r²SCAN+rVV10 gives monolayer BiOCl on Rh(111) a unrelaxed work of separation of 0.596 J/m², a spacing of 2.492 Å, a work function of the contact of 5.257 eV and a change of vacuum level on adding the sheet of -0.715 eV.
DFT (r2SCAN) predicts that TlCoNpS₃ (Cmcm) has an electrons per atom (filled shells, Np 5f) of 4.0, a band centre from the valence band top (filled shells, Np 5f) of -1.12 eV, an electrons per atom (filled shells, S 3p) of 4.5 and a band centre from the valence band top (filled shells, S 3p) of -3.36 eV.
M06-HF predicts that orthorhombic Bi₂Se₃ (Pnma) ((001) plane strained biaxially by -1.5%) has a calculated band gap of 6.0 eV. Measurements on unstrained Bi2Se3 (tetradymite, R-3m) find a band gap of 0.27 eV (298 K).
r²SCAN+U predicts that Na4Li2Fe3(PO4)4 (P-1) has an energy of formation of -2.4 eV per atom.
optB86b-vdW gives EuF₂ (Fm3̄m) an energy of formation of -3.9 eV per atom. As measured, it has a formation enthalpy of -1188 kJ/mol.
DFT (r2SCAN) predicts that ZrPdAg (P6₃/mmc) has an interband ε2 (3 eV) of 12 and an interband ε2 (5 eV) of 11.
DFT (LDA) gives full-Heusler CrCo₂Al ((001) plane strained biaxially by -1%) a density of states within about 0.2 eV of the Fermi level of 1.074 states/eV per atom, a mean Fermi velocity of 1.186 10⁵ m/s, a spin polarisation near the Fermi level of 95.86 % and a largest spin moment on one atom of 1.391 μB.
r²SCAN+rVV10 predicts that hexagonal CaP(101̄0) on trigonal Si₃N₄(101̄0) has a work of separation of 2.74 J/m², a shortest distance across of 2.18 Å and an interface dipole of -1.81 eV.
r²SCAN+rVV10 predicts that Ag₃Sn₄Te₈ (C2/m) has a volume of 29 Å³ per atom.
r²SCAN+rVV10 gives KNbOCl₄ (C2) an elastic constant (C11) of 23.9 GPa, an elastic constant (C12) of 9.9 GPa, an elastic constant (C13) of 7.8 GPa, an elastic constant (C22) of 68.9 GPa, an elastic constant (C23) of 14.6 GPa and an elastic constant (C33) of 42.4 GPa.
hybrid DFT (HSE06) predicts that the XPS W 4f7/2 signal of Ba₃W₂O₉ (R3̄c) has a binding energy from the valence band top of 32.31 eV.
r²SCAN+rVV10 gives SiBiP (Cc) a mean Bader charge (Si) of 1.46 e, a mean Bader charge (Bi) of 0.11 e and a mean Bader charge (P) of -1.57 e.
r²SCAN+rVV10 predicts that NaRe₂O₂Cl₆ (Immm) has a calculated band gap with spin-orbit coupling of 0.00 eV.
DFT (r2SCAN) predicts that HfZr₂N₃ (Immm) has a bulk modulus of 269 GPa.
DFT (r2SCAN) gives LaZr₂Cu (P4mm) an electrons per atom (filled shells, La 5d) of 2.5, a band centre from the Fermi level (filled shells, La 5d) of -1.41 eV, an electrons per atom (filled shells, La 4f) of 0.2, a band centre from the Fermi level (filled shells, La 4f) of -1.02 eV, an electrons per atom (filled shells, Zr 4d) of 3.1 and a band centre from the Fermi level (filled shells, Zr 4d) of -1.50 eV.
hybrid DFT (HSE06) gives PbCuO2 (Imma) a mean altermagnetic splitting in HSE06 of 0.046 eV.
r²SCAN+rVV10, from the elastic constants gives wurtzite GaN (P63mc) a longitudinal sound speed of a polycrystal of 7.57 km/s, a shear sound speed of a polycrystal of 4.30 km/s and a Debye temperature from the elastic constants of 633 K. Experiment gives GaN (P63mc) a longitudinal speed of sound of 8 km/s (wurtzite), a transverse speed of sound of 4.444 km/s (single crystal, average of measured single-crystal elastic constants) and a Debye temperature of 600 K (298 K).
DFT (r2SCAN) predicts that Sr₂PdZn₃Ge₄ (P4̄m2) has a volume of 20 Å³ per atom.
r²SCAN, with independent particles predicts that Nb₁₅Si₄N₂₁ (P6̄m2) (gap: HSE06, wavelength: 248, period: 100, width: 30, height: 150) has a film's refractive index n at 248 nm of 2.68 and a film's extinction coefficient k at 248 nm of 1.75.
hybrid DFT (HSE06) gives the (011) surface of SrGeO3 (P-1) (ending in Sr (out of SrO2) over O, 2 O (out of GeO3), O, SrGe, GeO (out of GeO3), O, Sr, 2 O (out of SrO2) and Ge2O2, from the bulk band edges) a surface electron affinity of 0.9 eV.
MACE-MPA-0 (machine-learned potential) gives Heusler MgNi₂Sb (110) (6.5 Å thick film) a surface energy of 0.7 J/m².
r²SCAN+rVV10 gives a-Nb-Ti-Ta-O (cation ratio Nb:Ti:Ta = 36:36:28) (remark: a learned potential made the glass) a density of 5.131 g/cm³, a Young's modulus of 81.606 GPa, a mean coordination of the cations of 5.560, a mean bond length of 1.944 Å and a formation energy of -3.030 eV/atom.
r²SCAN+rVV10 predicts that C₁₃H₁₈N₄S (P1̄) has a shear modulus of 3.9 GPa, a Young's modulus of 10.4 GPa, a Poisson ratio of 0.34, a density of 1.34 g/cm³, a hydrostatic bulk modulus of 10.5 GPa and a universal anisotropy index of 1.2.
DFT (r2SCAN) gives AuAg₂In (P4/mmm) a density of states within about 0.2 eV of the Fermi level of 0.273 states/eV per atom, a mean Fermi velocity of 12.53 10⁵ m/s, a shear modulus (Hill average) of 22.20 GPa, a Young's modulus (Hill average) of 62.12 GPa, an elastic constant C11 of 122.6 GPa and an elastic constant C12 of 108.3 GPa.
DFT (r2SCAN) predicts that GdPtAs (P6₃/mmc) has an elastic constant (C11) of 225 GPa, an elastic constant (C12) of 139 GPa, an elastic constant (C13) of 66.9 GPa, an elastic constant (C33) of 140 GPa and an elastic constant (C44) of 47.2 GPa.
DFT (r2SCAN) predicts that TiAl₂Si (Cmcm) has a density of states within about 0.2 eV of the Fermi level of 0.289 states/eV per atom.
hybrid DFT (HSE06) gives SrCu(SeO₃)₂ (C2/c) a calculated band gap of 4.0 eV.
r²SCAN shifted to the HSE06 gap predicts that Gd(SO₄)Cl (P2₁/c) has a refractive index at 589 nm (at 3° from c) of 1.72, a refractive index at 589 nm (along b) of 1.73 and a refractive index at 589 nm (nearly perpendicular to the bc plane) of 1.75.
DFT (r2SCAN) predicts that W3Ru (Pm-3n) has a shear modulus of 140 GPa, a Young's modulus of 367 GPa, a Poisson ratio of 0.31, a density of 17.5 g/cm³, a hydrostatic bulk modulus of 320 GPa and a universal anisotropy index of 0.74.
PBEsol+DMFT predicts that YCoAl₅ (P4/mmm) has a largest lasting moment of a d shell in the paramagnet of 0.042 μB, a largest instantaneous moment of a d shell of 1.324 μB and a mass enhancement of the quasiparticles of 1.086.
DFT (r2SCAN) predicts that Li₅Au₆Sn (Immm) has a nearest neighbours (Li–Au) of 2.64 Å and a nearest neighbours (Au–Sn) of 2.86 Å.
DFT (r2SCAN) gives WIr₂Al₈ (001) (Immm) (5.5 Å thick film) a work function of 4.5 eV.